Within r2SCAN+rVV10, K4HfS4 [P-421c] is found to have an enthalpy of formation of -1.6 eV/atom. Within r²SCAN, LiCoAs [Pnma] is found to have a calculated bandgap energy of 0.0 eV. γ-CuTi-type TiAg ((001) plane strained biaxially by +3%, remaining dimensions unchanged) was studied in PBE+rVV10L (remark: doubtful), where its average v_F equals 2.815 10⁵ m/s and its strain energy E_s equals 21.59 meV/atom. bcc indium was studied in rSCAN, where its N(E) within ~0.4 eV of E_F equals 0.460 states/eV per atom. Within GW (G₀W₀@PBE), Ga3AlO6 [R3] is found to have a calculated bandgap energy of 5.4 eV. When Al0.5Ga1.5O3 (alloy, monoclinic beta, C2/m) is measured, the band gap is 5.15 eV (film, XPS energy loss onset). Within r²SCAN, Sr2PbV2O8 [R3m] is found to have a magnetic moment per atom of 0.0 μ_B/atom. Within VASP (PBEsol with hybrid band edges), diamond (C) containing 10^18.75 Be atoms/cm³, synthesized in 10^−3 bar of hydrogen at 900 °C and subsequently heat-treated at 575 °C (remark: hydrogen from H2 or its compound with the anion, whichever gives it the lower chemical potential) is found to have a supersaturation (μ − μ_sat) of 3.57 eV. RbBO2 [Fd-3m] was studied in LDA (remark: without LO-TO splitting), where its highest optical phonon frequency at Γ equals 1024 1/cm.